DFT results

With DFT (LDA), we obtain for ScHBrI (space group R3m) a lowest zone-center optical phonon frequency (negative if imaginary) of 95.23 cm^-1.
With vdW-DF3-opt2, we obtain for BCl<sub>3</sub> (boron trichloride) (space group P6<sub>3</sub>/m) (under 4 GPa pressure) a lowest zone-center optical phonon frequency (negative if imaginary) of 76.16 cm^-1.
In experiments on ScNbO4 (monoclinic wolframite-type, P2/c), the band gap is 4.8 eV (powder, UV-vis diffuse reflectance). Calculations on ScNbO<sub>4</sub> (scandium niobate) (space group I4<sub>1</sub>/a) with GW (G0W0 from r2SCAN) yield a calculated energy gap of 5.3 eV.
Calculations on CaAgZn<sub>10</sub> (space group Pmmm) with DFT-r2SCAN yield an average QTAIM atomic volume of Ca of 13.9 Å^3, an average QTAIM atomic volume of Ag of 21.3 Å^3 and an average QTAIM atomic volume of Zn of 16.1 Å^3.
With DFT-PBEsol, we obtain for CaGe4O9 (space group C2) (+1% biaxial strain in the (010) plane, other dimensions held) an energy relative to the unstrained structure of 2.213 meV/atom and a mean in-plane normal stress in the tension-positive convention of 2.868 GPa.
In the lab, TiN (Fm-3m) shows a work function of 3.75 eV. With r2SCAN+rVV10, we obtain for the (100) facet of rock-salt titanium nitride an E<sub>vac</sub> − E<sub>F</sub> of 2.8 eV.
With r2SCANh, we obtain for Ag3TaSe4 (space group P-43m) a net magnetic moment μ of 0.0 μB/atom.
Calculations on Pt4NiCu3 (space group P4/mmm) (+3% uniaxial strain along [100]) with DFT-HSE06 yield a D(E) averaged from about 0.2 eV below to about 0.2 eV above E<sub>F</sub> of 0.342 states/eV per atom, a spin polarisation in the vicinity of the Fermi level of -10.09 % and a largest atomic spin magnetic moment of 1.338 μ_B.
With r2SCAN+rVV10 with HSE06 band edges, we obtain for orthorhombic germanium monosulfide (100) grown on monoclinic lanthanum disilicate (001) a VBM of the film relative to the substrate of 2.75 eV and a CBM of the film relative to the substrate of -2.51 eV.
With r2SCAN + SOC, we obtain for n-type carriers in Y<sub>3</sub>AuO<sub>6</sub> (space group P-1) a S (900 K, doping 1e+18 cm⁻³) of -749 μV K⁻¹, a S (900 K, doping 1e+19 cm⁻³) of -551 μV K⁻¹, a S (900 K, doping 1e+20 cm⁻³) of -353 μV K⁻¹ and a S (900 K, doping 1e+21 cm⁻³) of -157 μV K⁻¹.
With r2SCAN + SOC, we obtain for Y4MgS7 (space group Cm) an E<sub>g</sub> (r2SCAN+SOC) of 1.34 eV.
With SevenNet-0 (machine-learned potential), we obtain for Cu2BiO3 (space group P21/c) a Voigt–Reuss–Hill shear modulus of 21.14 GPa, a Young's modulus (Voigt–Reuss–Hill average) of 59.62 GPa, a highest phonon frequency at q = 0 for the cell used in the calculation of 560.4 cm^-1, a Poisson's ratio (Hill) of 0.410, a polycrystalline longitudinal sound velocity of 4.250 km/s and a transverse sound velocity v<sub>t</sub> of the polycrystalline aggregate of 1.661 km/s.